Computed values

r2SCAN meta-GGA run on Ca3CoC4 (C2/m) finished: average partial charge on calcium by Bader partitioning = 1.42 e, average partial charge on cobalt by Bader partitioning = -0.31 e, average partial charge on carbon by Bader partitioning = -0.99 e
QSGW run on Cd2Si2As3P (#5) finished: minimum vertical gap Eg,dir in qsGW = 2.02 eV
r2SCAN meta-GGA run on RhYSi (#62), (100) surface plane, Rh-terminated, with Si beneath and, on the other side, terminated by 2 Y, with Rh beneath finished: avg. surface energy γs = 1.78 J/m^2, half the trace of the mean surface stress tensor (tensile positive) = 2.2 N/m
MACE-MPA-0 (machine-learned potential) run on W (Pm-3n), -0.5% uniaxial strain along [110] finished: mean atomic volume = 16.2 Å^3/atom [observed: unstrained W (Pm-3n): volume = 16.42 Å³/atom (diffraction)]
r2SCAN meta-GGA run on Sr4CaMg (P4/mmm) (remark: metallic, and in good metals electrons carry most of the heat) finished: bulk/shear modulus ratio = 2.27, longitudinal speed of sound = 3.11 km s⁻¹, vt = 1.64 km s⁻¹, mean sound velocity vm = 1.83 km s⁻¹, Debye temperature (ΘD) = 150 K, κ_min = 0.27 W/m-K
r2SCAN meta-GGA run on glassy 61.4Al2O3–14La2O3–24.6SrO (mol%) (remark: a learned potential made the glass) finished: static dielectric constant ε0 = 11.945
r2SCAN meta-GGA run on Ni4ZrScB4C2 (#99) finished: calculated bandgap energy = 0.00 eV
r2SCAN+rVV10 run on Y2GeI2 (R-3m) finished: occupation n_4d per Y atom = 1.9, occupation n_4s per Ge atom = 1.4, band center ε_4s − E_VBM of occupied Ge states = -7.60 eV, occupation n_4p per Ge atom = 3.4, band center ε_4p − E_VBM of occupied Ge states = -1.14 eV, occupation n_5p per I atom = 5.3
r2SCAN with spin–orbit coupling run on NiMn5V6 (#71) finished: m_orb(Ni) for M ∥ a = 0.010 μ_B, Ni orbital magnetic moment (spin quantization axis along b) = 0.010 μ_B
r2SCAN with spin–orbit coupling run on AgBaF5 (#2), conduction electrons (remark: The undoped crystal's own electrons and holes change the coefficient by 10 μV/K or more up to 10¹⁹ per cm³ at 900 K, and the second set's often at heavier doping and lower temperature too. Those values hang on the gap, and on giving electrons and holes the same relaxation time. r2SCAN usually makes a gap too narrow. HSE06 gives these bands a gap of 2.98 eV; The electrons are so heavy that they may hop rather than move in bands, which the calculation assumes) finished: thermopower S with 1e+18 carriers/cm³ at 300 K = -787 uV/K, thermopower S with 1e+19 carriers/cm³ at 300 K = -588 uV/K, thermopower S with 1e+20 carriers/cm³ at 300 K = -390 uV/K, thermopower S with 1e+21 carriers/cm³ at 300 K = -190 uV/K
r2SCAN meta-GGA run on Ni4Sr3Sb4 (#217) finished: density of states at the Fermi level = 0.58 per eV per atom
r2SCAN+rVV10 run on MgO (100) (Fm-3m)/RuO2 (100) (P4_2/mnm) junction (remark: this method missed its lab check) finished: film ε∞,zz (z along the surface normal) = 3.02
r2SCAN meta-GGA run on Hf2CN4 (#164) finished: average atomic basin volume of hafnium from Bader analysis = 10.9 Å3, average atomic basin volume of carbon from Bader analysis = 6.9 Å3, average atomic basin volume of nitrogen from Bader analysis = 14.3 Å3
WC run on barium cuprate (#123) finished: density of states within about 0.4 eV of the Fermi energy = 0.298 states/eV per atom
r2SCAN meta-GGA run on HgRhLu2 (#123), (110) surface plane finished: surface energy γ = 1.16 J/m^2
r2SCAN meta-GGA run on HfZr2C3 (P-3m1) finished: lattice parameter a = 3.315 Å, cell length c = 8.119 Å, ρ = 8.532 g/cm³, average nearest-neighbor distance ⟨dNN⟩ = 2.339 Å, minimum interatomic distance = 2.329 Å
r2SCAN meta-GGA run on CsZr2(AsO4)3 (R-3c), at 300 K finished: lattice thermal conductivity along the a axis = 1.3 W/m-K, κ_lat (b axis) = 1.3 W/m-K
r2SCAN+U+rVV10 run on VSnInBr6 (#149) finished: magnitude of ms(V) with SOC = 2.40 μ_B
HSE06 hybrid DFT run on 4H-SiC (P63mc), C on Si's site next to Si on C's site finished: total magnetic moment in charge state +1 = 1 μ_B, total magnetic moment in charge state 0 = 0 μ_B
r2SCAN+rVV10 run on In2PbBr2Cl2 (#12) finished: average partial charge on lead by Bader partitioning = 1.26 e, average partial charge on indium by Bader partitioning = 0.75 e, average partial charge on bromine by Bader partitioning = -0.66 e, average partial charge on chlorine by Bader partitioning = -0.73 e
HSE06+D3 run on rhombohedral selenium (#148), at a pressure of 8 GPa finished: lattice parameter a = 10.65 Å, cell length c = 3.883 Å, ρ = 6.182 g/cm³, average nearest-neighbor distance ⟨dNN⟩ = 2.350 Å, shortest Se–neighbor distance in the first coordination shell = 2.350 Å, largest Se–ligand distance in the first coordination shell = 2.350 Å [observed: Se (rhombohedral Se6 (cyclohexaselenium), R-3) at ambient pressure: a = 11.362, c = 4.429 Å (293 K, X-ray diffraction), density = 4.71 g/cm³ (293 K, X-ray density, X-ray diffraction)]
r2SCAN meta-GGA run on cesium dinitramide (#29) finished: average partial charge on cesium by Bader partitioning = 0.93 e, average partial charge on nitrogen by Bader partitioning = 0.40 e, average partial charge on oxygen by Bader partitioning = -0.53 e
r2SCAN meta-GGA run on Pt2Pd3Sb2 (#12) finished: occupation n_4d per Pd atom = 9.4, mean energy of the filled palladium 4d states measured from the Fermi level = -3.21 eV, occupation n_5d per Pt atom = 9.1, mean energy of the filled platinum 5d states measured from the Fermi level = -3.53 eV, occupation n_5s per Sb atom = 1.6, mean energy of the filled antimony 5s states measured from the Fermi level = -10.45 eV
r2SCAN meta-GGA run on Bi2Rh3Te2 (#14) finished: rhodium 4d density of states at the Fermi energy per eV per rhodium atom = 0.93, bismuth 6s density of states at the Fermi energy per eV per bismuth atom = 0.076, bismuth 6p density of states at the Fermi energy per eV per bismuth atom = 0.48, tellurium 5s density of states at the Fermi energy per eV per tellurium atom = 0.064, tellurium 5p density of states at the Fermi energy per eV per tellurium atom = 0.56
LC-ωPBE run on GeSi3 (#122), +1.5% axial strain in the [100] direction finished: mean atomic volume = 20.1 Å^3/atom
DFT (PBEsol) run on In6ZnBa (#123) (remark: without LO-TO splitting) finished: top zone-centre optical mode = 175 cm⁻¹
r2SCAN shifted to the HSE06 gap run on TiAs2O7 (C2/c) finished: optical absorption edge at 1 μm⁻¹ (direct transitions only) = 4.89 eV, calculated absorption onset relative to the band gap = 0.31 eV, optical absorption edge at 10 μm⁻¹ (direct transitions only) = 5.10 eV, direct absorption coefficient at 589 nm = 0.00 per μm, ideal solar cell efficiency η (thickness L = 0.5 μm, direct absorption) = 0.0 %
r2SCAN meta-GGA run on AuCoTa2 (#99) finished: mean atomic volume = 15.9 Å^3/atom
r2SCAN meta-GGA run on GaInNi (#216) finished: CIELAB lightness L* = 74, color coordinate a* = 10, b* (CIELAB color) = -14, C* = 17
DFT (PBEsol) run on BaMgSi (P63/mmc) finished: mean atomic volume = 29.0 Å^3/atom [observed: BaMgSi (P4/nmm): volume = 27.88 Å³/atom (diffraction)]
r2SCAN meta-GGA run on Ga4InMg3 (#51) finished: volume-normalized absorption cross section of a small nanosphere in water (400–700 nm) = 5.1 μm²/μm³, volume-normalized absorption cross section of a small nanosphere in water (700–1350 nm) = 1.1 μm²/μm³
r2SCAN+rVV10 run on ZrAg3Y3Se8 (#166) finished: bulk modulus B = 58 GPa